| formula | space group | system | functional | result | experiment |
|---|---|---|---|---|---|
| Sn3Ge5 | Pmm2 | - | HSE06 | heat of formation 0.06 eV per atom | - |
| Y$_3$RhIr$_2$Zn$_2$Sn | Amm2 | - | r2SCAN | electric field gradient V$_{zz}$ at Sn 2.15 ×10²¹ V/m² | - |
| MgBeSe$_2$ | Pna2$_1$ | - | r²SCAN+rVV10 | calculated electronic band gap 3.80 eV | - |
| BaLa$_2$O$_4$ | C2/c | - | r2SCAN | E(VB) − E(VB−1) 0.00 eV | - |
| CoTa$_2$S$_6$ | R$\bar{3}$m | - | r²SCAN+rVV10 | volume 18.5 A^3/atom | - |
| B1 TaC | - | +0.75% shear, axes [001] and [110] | r2SCAN | electronic DOS in a window of about ±0.2 eV centered on the Fermi energy 0.301 states/eV per atom; ⟨v$_F$⟩ 9.909 10⁵ m/s; free-carrier plasma energy averaged over all directions 8.469 eV; ρ × λ (directional average) 6.946 10⁻¹⁶ Ω m²; strain-induced change in total energy 0.384 meV per atom; shearing stress 1.501 GPa | unstrained TaC (Fm-3m): plasma energy 7.9 eV (fit to optical phase data) |
| MgCd$_7$Te$_{16}$ | P$\bar{4}$ | - | r²SCAN+rVV10 | lattice thermal conductivity along the most conductive direction at room temperature (BTE, r2SCAN) 1.28 W/mK | - |
| MoGeAs | C2/m | - | r2SCAN | absorption cross section per particle volume (C$_{abs}$/V) for a small sphere immersed in water, 400 to 700 nm 5.8 μm²/μm³; absorption cross section per particle volume (C$_{abs}$/V) for a small sphere immersed in water, 700 to 1350 nm 3.0 μm²/μm³ | - |
| P42/mnm TaO2(101) on Fm-3m Xe(111) | - | - | r²SCAN+rVV10 | shortest interfacial contact distance 3.26 Å | - |
| Th3P4-type Nd$_3$Te$_4$ | - | - | LDA | heat of formation -1.48 eV per atom | - |
| Cmcm NiB(010) on Cmcm ZrSi2(010) | - | - | r²SCAN+rVV10 | W$_{sep}$ 2.94 J/m²; shortest interfacial contact distance 2.36 Å; work function difference (film minus the substrate) 1.24 eV | - |
| La$_2$In$_3$AgS$_8$ | Imm2 | - | PET-OMAD-S (machine-learned potential) | heat of formation -0.97 eV per atom | - |
| Ti$_3$Rh$_4$Cu | R$\bar{3}$m | - | r2SCAN | Ti 3d projected DOS at the Fermi level (states/eV per Ti atom) 0.81; Rh 4d projected DOS at the Fermi level (states/eV per Rh atom) 0.50; Cu 3d projected DOS at the Fermi level (states/eV per Cu atom) 0.060 | - |
| CuIn$_3$P$_2$Te$_2$ | P$\bar{4}$m2 | - | r²SCAN+rVV10 and r²SCAN | longitudinal e$_{max}$ 0.01 C/m²; maximum d$_{33}$ over all directions 0.2 pC/N; maximum shear piezoelectric charge constant 0.4 pC/N; hydrostatic piezoelectric strain coefficient (magnitude) 0.0 pC/N; longitudinal g$_{max}$ 1.2 mV m/N; maximum piezoelectric coupling k² for the thickness mode 0.0 % | - |
| trigonal RbK2GdNb2O8 | No. 164 | - | r2SCAN | electron effective mass for density of states calculations 1.1 mₑ; CB effective density of states at room temperature 3e+19 cm⁻³; energy separation to the next conduction band of the same spin 0.00 eV; energy distance to the bottom of the conduction band of opposite spin 0.21 eV; effective hole mass 5.9 mₑ; density of states effective mass of holes 14 mₑ | - |
| grossite CaAl$_4$O$_7$ | - | - | r2SCAN | E above hull 3 meV per atom; cohesive energy of the solid 6.34 eV per atom; crystal density 2.90 g/cm³ | density 2.9 g/cm³ (monoclinic, theoretical density) |